Simulation summary

compound  space group  system  method  remark  result  experiment
MgIrNiGa  I-4m2  -  HSE06  -  density of electronic states g(E) within roughly 0.4 eV on either side of the Fermi level 0.248 states/eV per atom  -
Au₆AgSn₅  Pm  neutral V_Sn defect (site 5 of 5), 24-atom cell, from the pure elements  PBEsol  -  E_f 1.6 eV  -
K₂TaNbO₆  R3m  -  HSE06  -  net magnetization 0.0 Bohr magnetons per atom  -
V6CrAl  Amm2  -  r2SCAN  -  chromium electric field gradient (V_zz) -1.78 ×10²¹ V/m²; EFG asymmetry parameter η at the Cr site 0.20; unsigned quadrupole coupling constant (QCC) of Cr 6.47 MHz; highest zero-field quadrupole resonance frequency of the Cr nuclei 3.25 MHz; aluminum electric field gradient (V_zz) 0.46 ×10²¹ V/m²; EFG asymmetry parameter η at the Al site 0.91  -
Os₂TaAl  Fm3̄m  (331) surface  r2SCAN  -  γ_surf 3.5 J/m²  -
FrAuO₂  Cmcm  -  r²SCAN+rVV10  -  energy above the hull (EAH) 0.0 meV per atom; mass density 7.52 g/cc; E_form (SOC) -0.893 eV atom⁻¹  -
strontium zirconium selenide  Pnma  at 600 K  r²SCAN+rVV10  -  frequency at 50% cumulative lattice thermal conductivity for 100 nm grains 55 cm⁻¹; frequency at 90% cumulative lattice thermal conductivity for 100 nm grains 160 cm⁻¹  -
rhombohedral LaCuO₃  -  -  HSEsol  -  minimum optical phonon frequency ω_min at the Γ point (imaginary modes negative) -403.5 cm⁻¹  -
Mg3P2  Ia-3  Zn on Mg's site, in the growth that favours it most  r²SCAN with HSE06 band edges  -  formation energy (charge +2, Fermi level at VBM) 0.52 eV; formation energy (charge 0, Fermi level at VBM) 0.24 eV  -
Ni₄PtAl₃  P4/mmm  -  PET-OMat-S (machine-learned potential)  -  incompressibility 177 GPa  -
ScPd₂InGa₂  P3̄m1  -  LDA  doubtful: it includes the strain energy of another functional's geometry  heat of formation -0.6 eV atom⁻¹  -
Hg₆ZnCd₅Se₄Te₈  Fmm2  -  r2SCAN  -  heat of formation -0.4 eV atom⁻¹  -
C₁₃H₉ClN₄OS  P1̄  -  r²SCAN+rVV10  -  energy above the hull (EAH) 325 meV per atom; atomisation energy per atom 5.09 eV atom⁻¹; mass density 1.66 g/cc  -
Rb₃KAu₂As₂  Pm  -  HSE06  -  theoretical VBM–CBM gap 1.6 eV  -
AgInS2  Pna21  (100) surface, 14.0 Å film  WC  -  conduction band minimum below the vacuum level 4.9 eV  -
Tl2HgSnTe4  I-42m  -  PBEsol  -  volume per atom 31 Å3/atom  volume = 31.54 Å³/atom (175 K, diffraction)
L21 Ru₂TiSi  -  p-type transport  HSE06 + spin-orbit coupling  -  thermopower at 300 K for a doping level of 1e+18 cm⁻³ 391 μV K⁻¹; thermopower at 300 K for a doping level of 1e+19 cm⁻³ 206 μV K⁻¹; thermopower at 300 K for a doping level of 1e+20 cm⁻³ 75 μV K⁻¹  -
C₈H₄Cl₂N₂  C2/c  -  HSE06+D3(BJ)  -  theoretical minimum direct energy gap 3.556 eV; m_h* (harmonic average over directions) 1.837 mₑ  -
C₁₇H₁₄O₄  P1̄  -  r²SCAN+rVV10 shifted to the HSE06 gap  -  refractive index at 589 nm at 23° to the c axis 1.60; 589 nm refractive index along an indicatrix axis inclined at 21° to a 2.01; n (λ = 589 nm, E at 40° to b) 2.72  -
Sc2Pt3AuSi4  P-4m2  -  r2SCAN  -  scandium electric field gradient (V_zz) 1.74 ×10²¹ V/m²; EFG asymmetry parameter η at the Sc site 0.19; unsigned quadrupole coupling constant (QCC) of Sc 9.25 MHz; highest zero-field quadrupole resonance frequency of the Sc nuclei 1.98 MHz  -
MgCdZn₂Se₂S₂  C2  -  PBEsol  -  volume per atom 23 Å3/atom  -
Ba3Sr4O7  Immm  -  HSE06  -  theoretical min. direct gap 3.87 eV; bandgap calculated with spin–orbit coupling (SOC) 3.80 eV  -
FeNiPd₄  Cmmm  -  r2SCAN  -  Fermi-level density of states 0.60 per eV per atom  -
MgBeCd₄Se₂Te₄  C2  +2% uniaxial strain along [010], other dimensions held  PBEsol  without LO-TO splitting  highest Γ-point phonon frequency 411 cm⁻¹  -